Simulation summary

We ran r2SCAN+rVV10 on Lu2Hf2O7 in P-4m2 and found that its calculated smallest direct band-gap energy Eg,dir is 2.34 eV. We ran r2SCAN+rVV10 on rubidium antimonide (RbSb) in No. 19 and found that its calculated smallest direct band-gap energy Eg,dir is 0.84 eV. Measurements on RbSb (P212121) find a band gap of 0.88 eV. When BeInPO4 in Pna21 is calculated with HSE06, the calculated smallest direct band-gap energy Eg,dir is 3.49 eV. We ran HSE06 on BaSnS2 in P21/c and found that its calculated smallest direct band-gap energy Eg,dir is 2.56 eV. Experiment gives BaSnS2 (P21/c) a band gap of 2.4 eV (monoclinic). When bismuth tantalum telluride (Bi₂Ta₃Te₅) in No. 217 is calculated with HSE06, the calculated smallest direct band-gap energy Eg,dir is 1.26 eV. We ran r2SCAN+rVV10 on Na₂HfTeO₆ in No. 148 and found that its calculated smallest direct band-gap energy Eg,dir is 3.91 eV. We ran PBE0 on alpha-lithium aluminium oxide and found that its calculated smallest direct band-gap energy Eg,dir is 9.33 eV, its ρ_calc is 3.43 g cm⁻³ and its ΔE vs. competing phases is -82 meV per atom. Measurements on it find a density of 3.401 g/cm³ (α). When potassium osmium nitride (K₃OsN₃) in No. 12 is calculated with r2SCAN+rVV10, the calculated smallest direct band-gap energy Eg,dir is 0.27 eV. When rubidium copper trichloride (RbCuCl₃) in No. 15 is calculated with HSE06, the calculated smallest direct band-gap energy Eg,dir is 2.71 eV. We ran HSE06 on (ClO₂F)₄(Cl₂) in No. 2 and found that its calculated smallest direct band-gap energy Eg,dir is 3.87 eV. When SrB4O7 in Pmn21 is calculated with HSE06, the calculated smallest direct band-gap energy Eg,dir is 9.66 eV. We ran HSE06+D3 on ZrSe₂S in No. 11 and found that its calculated smallest direct band-gap energy Eg,dir is 1.18 eV, its ρ_calc is 5.48 g cm⁻³ and its ΔE vs. competing phases is -13 meV per atom. When SrO2 in C2/c is calculated with HSE06, the calculated smallest direct band-gap energy Eg,dir is 5.45 eV and the ρ_calc is 4.50 g cm⁻³. When SrO2 (tetragonal, I4/mmm) is measured, the density is 4.71 g/cm³ (X-ray density). When aluminium orthophosphate (AlPO₄) in No. 82 is calculated with r2SCAN, the calculated smallest direct band-gap energy Eg,dir is 6.50 eV. We ran HSE06 on Li2ErBiTe4 in R-3m (remark: 4f levels left out) and found that its calculated smallest direct band-gap energy Eg,dir is 1.78 eV. When BaB2O3F2 in C2 is calculated with HSE06, the calculated smallest direct band-gap energy Eg,dir is 8.19 eV, the ρ_calc is 4.54 g cm⁻³ and the ΔE vs. competing phases is 49 meV per atom. When MgS2O7 in P1 is calculated with HSE06, the calculated smallest direct band-gap energy Eg,dir is 7.69 eV, the ρ_calc is 2.48 g cm⁻³ and the ΔE vs. competing phases is 57 meV per atom. We ran HSE06+D3 on SnGeO₃ in No. 163 and found that its calculated smallest direct band-gap energy Eg,dir is 3.84 eV, its ρ_calc is 5.60 g cm⁻³ and its ΔE vs. competing phases is 20 meV per atom. We ran HSE06 on NaLiY2Te4 in Imma and found that its calculated smallest direct band-gap energy Eg,dir is 1.73 eV. When Ca₂H₃Br in No. 164 is calculated with r2SCANh, the calculated smallest direct band-gap energy Eg,dir is 3.08 eV, the ρ_calc is 3.01 g cm⁻³ and the ΔE vs. competing phases is 15 meV per atom. When rubidium copper sulfide (RbCuS₄) in No. 15 is calculated with HSE06, the calculated smallest direct band-gap energy Eg,dir is 2.26 eV. We ran PBE0 on TlLu(CO₃)₂ in No. 15 and found that its calculated smallest direct band-gap energy Eg,dir is 6.65 eV, its ρ_calc is 6.22 g cm⁻³ and its ΔE vs. competing phases is 16 meV per atom. When BiSeI in Pnma is calculated with HSE06, the calculated smallest direct band-gap energy Eg,dir is 2.21 eV. Measurements on BiSeI (Pnma) find a smallest direct gap of 1.39 eV (film, room-temperature photoluminescence peak). We ran HSE06 on lithium zinc indium oxide (LiZn₂InO₄) in No. 7 and found that its calculated smallest direct band-gap energy Eg,dir is 2.82 eV.